Calculated properties

When KRu$_{2}$P$_{2}$ (I4/mmm) is calculated with r2SCAN+rVV10, the theoretical density is 5.12 g/cm3, the atomisation energy per atom is 4.99 eV/atom and the total DOS at the Fermi energy is 0.43 per eV per atom. When In2(CN2)3 (C2/m) is calculated with a calculation of effective masses (r2SCAN on HSE06's structure, without spin-orbit coupling), the lowest hole effective mass in any crystal direction is 1.08 m_0, the hole effective mass in the heaviest direction is 2.79 m_0, the splitting between the top two valence bands at the VBM is 0.03 eV, the smallest r²SCAN direct gap between the first and second conduction bands near the band edge is 1.09 eV and the minimum splitting between the top two valence bands near the VBM is 0.00 eV. When PbICl (Pnma) is calculated with r2SCAN+rVV10, the conduction-band density of states effective mass is 1.39 m_0, the m*$_{e}$ along the lightest axis is 0.36 m_0, the heaviest principal electron mass is 0.65 m_0, the interband spacing to the next-higher band at the electron band edge is 0.31 eV, the hole DOS mass is 3.96 m_0 and the lowest hole effective mass in any crystal direction is 1.36 m_0. We ran r²SCAN on ZrTc$_{2}$ (Fd-3m) and found that its total DOS at the Fermi energy is 1.194 per eV per atom. When As$_{4}$O$_{6}$ (R3c) is calculated with HSE06+D3, the calculated smallest valence-to-conduction band separation at the same k-point is 4.64 eV, the theoretical density is 3.84 g/cm3 and the formation energy with respect to competing phases is 49 meV/atom. Experimentally, As4O6 (cubic, Fd-3m) has a density of 3.874 g/cm³. Experimentally, As4O6 (monoclinic, P21/c) has a band gap of 4.0 eV. When TeSe$_{5}$ (C2) is calculated with HSE, the calculated band gap is 1.01 eV. We ran r²SCAN on elpasolite Cs$_{2}$KScCl$_{6}$ (Fm-3m) and found that its theoretical density is 2.88 g/cm3, its formation energy with respect to competing phases is -9 meV/atom and its atomisation energy per atom is 3.82 eV/atom. We ran r²SCAN on Mg$_{2}$Ni$_{3}$N (R-3m) and found that its frequency of the lowest Γ-point optical mode (negative values denote imaginary frequencies) is -304.5 cm^-1. When Mn$_{5}$Co$_{10}$Sn$_{2}$Sb$_{3}$ (C2/m) is calculated with r²SCAN, the formation energy per atom is -0.17 eV/atom. When LaIr2Si2 (P4/nmm) is calculated with r²SCAN, the theoretical density is 10.93 g/cm3, the formation energy with respect to competing phases is 23 meV/atom, the atomisation energy per atom is 6.61 eV/atom and the total DOS at the Fermi energy is 0.54 per eV per atom. When Ba$_{2}$ScGaO$_{5}$ (Imma) is calculated with GGA-PBEsol, the theoretical density is 5.78 g/cm3. When RbAlSe2 (C2/c) is calculated with DD-r2SCANH with spin-orbit coupling, the calculated band gap is 4.74 eV. When Sr$_{4}$Ni$_{2}$Mn$_{2}$O$_{11}$ (R-3m) is calculated with r²SCAN, the atomic volume is 12.8 A^3/atom. When gamma-P$_{3}$N$_{5}$ is calculated with GGA-PBE, the theoretical density is 3.49 g/cm3 and the atomisation energy per atom is 4.77 eV/atom. In experiments on P3N5 (Imm2), the density is 3.65 g/cm³ (γ). When ordered Mg$_{0.375}$Cd$_{0.625}$Te (Amm2) (ordered Amm2 structure with 54% unlike-atom pairs) is calculated with PW91, the calculated band gap is 1.12 eV. We ran GGA-PBE on LaSBr (P4/nmm) and found that its high-frequency dielectric constant ε$_{∞}$ is 5.60, its lowest zone-centre optical mode frequency is -28 cm^-1 and its highest Γ-point phonon frequency including LO–TO splitting is 293 cm^-1. When NiV2F12 (R-3) is calculated with r2SCAN+U, the formation energy per atom is -2.70 eV/atom. We ran PET-OMat-S+D3(BJ) (machine-learned potential) on 1T-SnSe2 (P-3m1) (-2.25% uniaxial strain along [1-100]) and found that its strain energy E$_{s}$ is 3.846 meV/atom and its applied uniaxial stress (σ > 0 for tension) is -2.181 GPa. We ran GGA-PBEsol on ordered OsRuGe$_{0.5}$Sn$_{1.5}$ (P1) and found that its theoretical density is 12.81 g/cm3, its avg. NN distance r$_{NN}$ is 2.557 Å, its a-axis lattice constant is 5.069 Å, its length of lattice vector b is 5.081 Å, its cell length c is 5.093 Å and its mean bond length at the Ru site for 13-fold coordination is 2.903 Å. When Na$_{2}$PdS$_{2}$ (Cmc2$_{1}$) is calculated with r²SCAN, the calculated band gap is 1.19 eV. We ran HSE on BaSi$_{2}$B$_{2}$O$_{8}$ (P321) and found that its calculated smallest valence-to-conduction band separation at the same k-point is 7.20 eV. When Sc$_{3}$YN (Pm-3m) is calculated with r²SCAN, the frequency of the lowest Γ-point optical mode (negative values denote imaginary frequencies) is 161.1 cm^-1. When WP (P-6m2) is calculated with GGA-PBEsol, the theoretical density is 12.49 g/cm3, the avg. NN distance r$_{NN}$ is 2.448 Å, the a-axis lattice constant is 3.212 Å, the cell length c is 3.195 Å and the mean distance between the tungsten site and the 6 closest atoms is 2.448 Å. Experiment gives WP (Pnma) a density of 12.365 g/cm³ (X-ray). When the (010) surface of Ni3B (Pnma) is calculated with RPBE, the RPBE E$_{ads}$(CO, molecular) is -1.67 eV. We ran rSCAN on the (100) surface plane of BaHCl (P4/nmm) (8.8 Å slab) and found that its surface IP is 5.22 eV. When fluorite-type PtAl$_{2}$ is calculated with LDA, the frequency of the lowest Γ-point optical mode (negative values denote imaginary frequencies) is 241.9 cm^-1. We ran an independent-particle absorption spectrum (r2SCAN+D4, shifted to HSE06's gap) on GeS (Imm2) and found that its ε$_{∞}$ (IPA) is 6.31, its independent-particle birefringence Δn in the long-wavelength limit is 0.059, its n(0) (IPA) is 2.51 and its calculated absorption onset relative to the band gap is 1.18 eV. As measured, GeS (Pnma) has an electronic permittivity of 14.8 (along c) and a refractive index of 3.5 (single crystal, 298 K, zero-frequency limit, electronic part only). We ran GW (G0W0@PBE) on cubic SrF2 (Fm-3m) (at 3 GPa) and found that its calculated minimum vertical band gap is 10.54 eV. We ran revTPSS on the (10-11) surface of trigonal Te (P3121) (14.8 Å film) and found that its WF is 5.23 eV. Experimentally, Te (P3121) has a work function of 4.98 eV. We ran PET-OMat-S (machine-learned potential) on CoCuGa$_{2}$ (Fm-3m) and found that its frequency of the lowest Γ-point optical mode (negative values denote imaginary frequencies) is 121.4 cm^-1. We ran r2SCAN+rVV10 on KAuO2 (Cmcm) and found that its formation energy per atom is -0.92 eV/atom. We ran DD-r2SCANH with spin-orbit coupling on YCuTe$_{2}$ (P3m1) and found that its smallest vertical gap relative to the band gap E$_{g}$, both from DD-r2SCANH is 0.98 eV.